[r²SCAN+rVV10] tetragonal CuInSe2(101) on tetragonal CdGeAs2(101), lattice match 2 (remark: this method missed its lab check): valence offset (film less substrate) = -0.26 eV, conduction offset (film less substrate) = -0.37 eV
[r²SCAN] lanthanum zinc gallium germanide (La2Zn3GaGe4) (space group P-4m2): states at the Fermi level = 0.30 per eV per atom
[MS1] Ag2GeCdCl6 (space group R3): hole mass (harmonic mean over directions) = 1.724 m_e
[r²SCAN and HSE06] Sr2Cu(SeO3)2Cl2 (space group P21/c): highest polar longitudinal frequency = 865 cm-1
[r²SCAN] intermetallic Au8In (space group I4/mmm) (remark: doubtful): density of states within about 0.2 eV of the Fermi level = 0.313 states/eV per atom
[r²SCAN+rVV10] Cd(0001) in contact with Si3N4(0001) (β-silicon nitride structure): spacing = 2.50 Å
[HSE06] lithium strontium phosphide (LiSrP) (space group P6_3/mmc), (10-11) surface, terminated by a half-occupied layer of Sr, with Li beneath, from the bulk band edges: surface electron affinity = 0.54 eV
[r²SCAN] BaPtGeO6 (space group P312) (remark: may be too low, without LO-TO splitting): highest phonon frequency = 686 cm-1
[DD-RSH-CAM] indium aluminum nitride (In2AlN3) (space group Cmc2_1), N antisite on the Al site (N_Al) (remark: further charges may be stable): transition level above valence band (+2/+1) = 1.09 eV, transition level below conduction band (+2/+1) = 1.23 eV
[r²SCAN] barium rhodium zinc germanide (BaRhZn2Ge) (space group P4/mmm): resistivity times mean free path along worst axis = 22.5 ×10⁻¹⁶ Ω m²
[r²SCAN] intermetallic V3Zn (space group Cmmm): mean Bader basin volume (V) = 12.9 Å³, mean Bader basin volume (Zn) = 14.9 Å³
[r²SCAN] intermetallic Fe2MoAl (space group Fm-3m): states at the Fermi level = 0.54 per eV per atom
[r²SCAN+rVV10] BaSb2As (space group C2/m): volume = 32.6 Å³ per atom
[r²SCAN+U] titanium tantalum oxide (TiTa3O6) (space group R-3): mean electron mass = 4.70 electron masses
[r²SCAN] B13C2 (space group R-3m), dilute C-site O (O_C): heat of solution at saturation = 1.49 eV, change of volume = -0.2 Å³ per solute atom
[r²SCAN] nickel germanide (NiGe3) (space group P-1): density = 6.37 g/cm³, energy above competing phases = 68 meV/atom, cohesive energy = 4.14 eV/atom, states at Fermi level = 0.20 per eV per atom
[r²SCAN] intermetallic LaAu9Zn3 (space group C2/m): field gradient Vzz (La) = -1.43 ×10²¹ V/m², quadrupole coupling size (La) = 7.12 MHz, highest NQR line (La) = 1.49 MHz
[HSE06] BiS2 (space group C2/m): calculated least direct gap = 2.10 eV, calculated band gap with spin-orbit coupling = 1.47 eV, calculated least direct gap with spin-orbit coupling = 1.62 eV [experimental value: BiS2 (monoclinic high-pressure phase, C2/m): band gap = 1.1 eV (powder, UV-Vis-NIR spectroscopy)]
[DSH] palladium tin sulfide (PdSnS3) (space group C2/m): calculated band gap = 2.46 eV
[r²SCAN+rVV10] BiSb7Te12 (space group C2/m): nearest neighbours (Sb–Te) = 2.98 Å, nearest neighbours (Bi–Te) = 3.07 Å
[a learned potential] SiO2–La2O3 glass (89.5 mol% SiO2, 10.5 mol% La2O3): density = 2.991 g/cm³, number density = 65.748 atoms/nm³, mean coordination of the cations = 4.470
[HSE06] BaAlGeH (space group P3m1): calculated least direct gap = 1.64 eV, calculated band gap with spin-orbit coupling = 1.15 eV
[r²SCAN+SOC] intermetallic La3Ru2Pb3 (space group C2/m): density of states within about 0.2 eV of the Fermi level = 0.558 states/eV per atom
[r²SCAN+rVV10] PuSbOSe2 (space group P4/nmm): electrons per atom (filled shells, Pu 6d) = 1.4, band centre from the Fermi level (filled shells, Pu 6d) = -4.59 eV, electrons per atom (filled shells, Pu 5f) = 5.1, band centre from the Fermi level (filled shells, Pu 5f) = -1.39 eV, electrons per atom (filled shells, Sb 5s) = 1.9, band centre from the Fermi level (filled shells, Sb 5s) = -9.22 eV
[r²SCAN+D3(BJ)] magnesium zinc selenide (Mg3Zn2Se5) (space group I-4m2): lowest optical phonon at the zone centre (negative if imaginary) = 45.86 cm⁻¹, mean electronic relative permittivity = 5.002, long-wavelength refractive index (mean over directions) = 2.236, birefringence (extraordinary less ordinary index) = -0.032
[r²SCAN] sodium copper telluride (NaCuTe) (space group P4/nmm): volume = 22.5 Å³ per atom [experimental value: volume = 22.73 Å³/atom (diffraction)]
[HSE06] inverse spinel Zn2SnO4 (space group Imma), Sn antisite on the Zn site (Sn_Zn), site 4c at 0.25 0.25 0.25 (remark: further charges may be stable): transition level above valence band (+2/+1) = 2.71 eV, transition level below conduction band (+2/+1) = 0.11 eV, transition level above valence band (+1/0) = 2.79 eV, transition level below conduction band (+1/0) = 0.03 eV
[HSE06] amorphous InGaZnO4, Tl on In's site, mean over sites (remark: this method failed its lab check; a learned potential made the glass): effective correlation energy U (charge -1) = -0.52 eV
[HSE06] copper mercury gallium sulfide (CuHg2GaS4) (space group I-4), Cu vacancy defect (Vac_Cu): transition level above valence band (0/-1) = 0.02 eV, transition level below conduction band (0/-1) = 0.95 eV
[LDA] intermetallic LaRh2Be3 (space group P6/mmm): net moment = 0.00 μB per atom
[vdW-DF-cx] Ni2ZrAl (space group Fm-3m): volume = 14.0 Å³ per atom
[PET-OMat-S (machine-learned potential)] Ge2Si (space group P-62m): volume = 18.4 Å³ per atom